| compound | symmetry | system | method | remark | result | experiment |
|---|---|---|---|---|---|---|
| paramelaconite (Cu4O3) | - | biaxially strained by -2.4% in the (110) plane | HSE06 | - | highest spin magnetic moment among all atomic sites 0.723 Bohr magnetons | unstrained Cu4O3 (I41/amd): ordered moment = 0.46 μB (single crystal, for Cu, single-crystal neutron diffraction) |
| NiMn3O8 | R-3m, #166 | - | r2SCAN+U+rVV10 | - | dE_g/dP -51.1 meV/GPa; computed ∂E_g/∂(ln V) 2.35 eV; computed hydrostatic deformation potential of the lowest direct gap (dE/d ln V) 2.14 eV; d ln M/d ln V 0.13; K 45.9 GPa | - |
| TiMoZn4 | F-43m | - | r²SCAN | - | density of states at the Fermi energy 0.42 per eV per atom | - |
| Tl3La2YS6 | C2/m, #12 | - | r2SCAN+rVV10 shifted to the HSE06 gap | - | refractive index n_a at 589 nm 2.69; n (E ∥ b, λ = 589 nm) 2.70; RI (λ = 589 nm, ⊥ ab plane) 2.73 | - |
| wurtzite cadmium sulphide | - | - | r2SCAN + SOC | - | intrinsic thermopower at 900 K with a scattering rate proportional to the density of states -910 uV/K | - |
| MoPt2Cu | Cmmm | - | AM05 | - | computed bandgap 0.00 eV | - |
| UWO5 | P2221 | - | r²SCAN | - | computed bandgap 0.00 eV | - |
| Hf2Rh5Sb | Pbam, #55 | - | r²SCAN | - | volume-specific absorption cross-section σ_abs/V of a small sphere in H₂O (400–700 nm) 9.4 μm²/μm³; volume-specific absorption cross-section σ_abs/V of a small sphere in H₂O (700–1350 nm) 3.1 μm²/μm³ | - |
| ruthenium | P6_3/mmc, #194 | - | r²SCAN | - | worst-axis ρ_0λ 4.68 ×10⁻¹⁶ Ω m² | - |
| zircon-type yttrium orthovanadate | - | Cl replacing O (Cl_O), in the growth regime where the defect forms most readily | r2SCAN with HSE06 band edges | further charges may be stable | E_form (E_F at midgap) 1.06 eV | - |
| (101) Fe10O11 surface | P-1, #2 | O termination above Fe, from the bulk band edges | r2SCAN+U | - | surface electron affinity (EA) 3.50 eV | - |
| CsNa2TiCl6 | P1, #1 | - | r2SCAN+U+rVV10 | - | density of states effective mass for electrons 6.4 m0; 300 K effective density of conduction-band states N_C 4.1e+20 per cm³; separation between the lowest conduction band and the next one of the same spin 0.05 eV; absolute energy difference between the majority- and minority-spin conduction band edges 0.67 eV; effective mass of holes 13 m0; DOS effective mass m*_DOS (holes) 8.2 m0 | - |
| In4AlN4Sb | R3m, #160 | biaxially strained by -1% in the (0001) plane | PBEsol | - | average DOS within approximately ±0.2 eV of the Fermi level 0.144 states/eV per atom; strain energy per atom 2.601 meV/atom; average in-plane stress (σ_xx + σ_yy)/2 (tensile > 0) -2.178 GPa | - |
| Hg4SSeTe2 | C2, #5 | - | SOGGA11 | - | computed bandgap 0.19 eV | - |
| Na5Nd4Ge4O16F | I-4 | - | r²SCAN | - | electric field gradient V_zz at Ge 3.68 ×10²¹ V/m²; quadrupole asymmetry parameter for germanium 0.25; abs(C_Q) for Ge 17.5 MHz; highest-frequency Ge NQR line 2.89 MHz; electric field gradient V_zz at F -3.98 ×10²¹ V/m²; quadrupole asymmetry parameter for fluorine 0.00 | - |
| Y3Au2Ag | P4/mmm, #123 | - | PBEsol | - | room-temperature resistivity 26.3 μΩ-cm | - |
| YCo | R-3m, #166 | - | r2SCAN+rVV10 | - | nearest-neighbour spacing d(Co–Co) 2.25 Å; shortest Y–Co distance 2.90 Å | - |
| LaPdAu3 | P2_1/m, #11 | - | r²SCAN | - | 450 nm reflectance 48 %; 550 nm reflectance 47 %; 633 nm reflectance 49 %; 650 nm reflectance 50 % | - |
| YBi(BO3)2 | R-3 | - | r²SCAN | - | heat of formation -2.66 eV per atom | - |
| CaCu2F11 | I4/mcm, #140 | - | r²SCAN | - | electric field gradient V_zz at Ca 0.91 ×10²¹ V/m²; quadrupole asymmetry parameter for calcium 0.00; abs(C_Q) for Ca 0.897 MHz; highest-frequency Ca NQR line 0.192 MHz; electric field gradient V_zz at Cu -11.1 ×10²¹ V/m²; quadrupole asymmetry parameter for copper 0.00 | - |
| NaLuCo4O8 | F-43m, #216 | - | CHGNet 0.3.0 (machine-learned potential) | - | min. optical phonon freq. at Γ (imag. as negative) 113.1 cm⁻¹ | - |
| ordered Ba0.5Sr0.5Sn | Pmc2_1, #26 | - | r²SCAN | - | volume 37.3 Å³ per atom | - |
| Ti3Ta2Nb7 | Immm, #71 | - | r²SCAN | - | single-crystal elastic constant C11 225 GPa; single-crystal elastic constant C12 125 GPa; single-crystal elastic constant C13 130 GPa; single-crystal elastic constant C22 211 GPa; single-crystal elastic constant C23 143 GPa; single-crystal elastic constant C33 209 GPa | - |
| K2VSeS2 | P-1, #2 | - | r2SCAN+rVV10 | - | heat of formation -1.33 eV per atom | - |
| Gd2GaHf3N3 | C2/m, #12 | - | r²SCAN | - | D_calc 11.13 g/cc; ΔE vs. competing phases 29 meV/atom; cohesive energy 6.36 eV per atom; electronic DOS g(E_F) 0.30 per eV per atom | - |
| Na6CaI8 | Fm-3m, #225 | - | r2SCAN+rVV10 | - | average Bader volume per Na atom 10.1 Å³; average Bader volume per Ca atom 14.6 Å³; average Bader volume per I atom 55.1 Å³ | - |
| (110) Tl4Ta2S11 surface | P-1, #2 | TlS3 termination above Tl, from the bulk band edges | r2SCAN+rVV10 | - | surface ionization potential (IP) 5.09 eV | - |
| ThRhAl | P-62m, #189 | - | r²SCAN | - | imaginary dielectric function ε_2 (interband only) at 3 eV 16; imaginary dielectric function ε_2 (interband only) at 5 eV 10 | - |
| YScZnGa | F-43m, #216 | - | r²SCAN | - | reflection dip wavelength λ_dip 470 nm; reflectivity at the dip wavelength 49 % | - |
| NaCl-type praseodymium bismuthide | - | - | r2SCAN+rVV10 | - | average Bader volume per Pr atom 23.6 Å³; average Bader volume per Bi atom 45.8 Å³ | - |
| Cs2ThCl4IBr | Cm, #8 | - | HSE06 | - | volume 40.0 Å³ per atom | - |
| C5H4CuN2O4 | P2_1/c, #14 | - | r2SCAN+rVV10 | - | magnetic moment per atom 0.00 μB/atom | - |